[measured] ThAl2 (AlB2 type, P6/mmm, Z = 1): volume of the unit cell = 69.4 Å³
[measured] KH2AsO4 (tetragonal, I-42d, Z = 4, 327 K): volume of the unit cell = 417.9 Å³
[measured] YbVO4 (I41/amd, 24 atoms per cell, diffraction): volume of the unit cell = 308.8 Å³
[measured] PbTiO3 (tetragonal perovskite, P4mm, 5 atoms per cell, single crystal, 298 K, neutron diffraction): volume of the unit cell = 63.28 Å³
[measured] Zr2Al3 (Fdd2, 40 atoms per cell): volume of the unit cell = 744.2 Å³
[measured] SnH9C4Cl3 (P21/m, Z = 2, 203 K, diffraction): volume of the unit cell = 457.7 Å³
[measured] Pr(P3Os)4 (Im-3, 34 atoms per cell, X-ray diffraction): volume of the unit cell = 525.8 Å³
[measured] BaGaB4H3O10 (P-1, 38 atoms per cell, 296 K, diffraction): volume of the unit cell = 410 Å³
[measured] Pr3Sb5O12 (I-43m, Z = 4, diffraction): volume of the unit cell = 1344 Å³
[measured] TlF3 (Pnma, 16 atoms per cell, diffraction): volume of the unit cell = 196 Å³
[measured] Nb (Im-3m, 2 atoms per cell, diffraction): volume of the unit cell = 37.12 Å³
[measured] WOBr4 (I4, Z = 2): volume of the unit cell = 315.5 Å³
[measured] NaFe2As2 (ThCr2Si2 type, I4/mmm, 10 atoms per cell, metastable): volume of the unit cell = 180.5 Å³
[measured] BaOsF6 (R-3, hexagonal axes, 24 atoms per cell, single crystal, 100 K, single-crystal X-ray diffraction): volume of the unit cell = 338 Å³
[measured] Pu5Ru3 (W5Si3 type, I4/mcm, Z = 4, single crystal, X-ray diffraction): volume of the unit cell = 660.3 Å³
[measured] Ba9Cu7Cl2O15 (P6/mmm, Z = 1, diffraction): volume of the unit cell = 642.3 Å³
[measured] ErNi4Au (MgSnCu4 type, F-43m, Z = 4, X-ray powder diffraction): volume of the unit cell = 342 Å³
[measured] C16H8Br6IS12 (P-1, 43 atoms per cell, 293 K, diffraction): volume of the unit cell = 749.5 Å³
[measured] CeAgGe (P63mc, 6 atoms per cell, diffraction): volume of the unit cell = 137.9 Å³
[measured] Cd5(PO4)3Cl (apatite, P63/m, 42 atoms per cell): volume of the unit cell = 526.4 Å³
[measured] Tl2Ba2CaCu2O8 (tetragonal, 2212, I4/mmm, 30 atoms per cell): volume of the unit cell = 435.8 Å³
[measured] CaO (face-centred cubic, Fm-3m, 8 atoms per cell): volume of the unit cell = 111.3 Å³
[measured] MoN (P63mc, 16 atoms per cell, diffraction): volume of the unit cell = 160.1 Å³
[measured] KBr (Fm-3m, 8 atoms per cell): volume of the unit cell = 285.7 Å³
[measured] Ba3ErRu2O9 (P63/mmc, 30 atoms per cell, diffraction): volume of the unit cell = 433 Å³
[measured] TaCr2 (C14, P63/mmc, 12 atoms per cell): volume of the unit cell = 168.8 Å³
[measured] Ca3Zn2Cu2P4 (P-3m1, Z = 1, diffraction): volume of the unit cell = 205.8 Å³
[measured] CeB6 (cubic hexaboride, Pm-3m, Z = 1): volume of the unit cell = 71.01 Å³
[measured] Y3Rh2In4 (P-6, Z = 1, Guinier powder XRD): volume of the unit cell = 199.6 Å³
[measured] KNi4P3O12 (Pnnm, 80 atoms per cell, diffraction): volume of the unit cell = 946 Å³
[measured] C14H10MnN6Ni (C2/m, Z = 2, 153 K, diffraction): volume of the unit cell = 798.8 Å³
[measured] Al2SiO4F2 (Pnma, Z = 4, 298 K, diffraction): volume of the unit cell = 344.6 Å³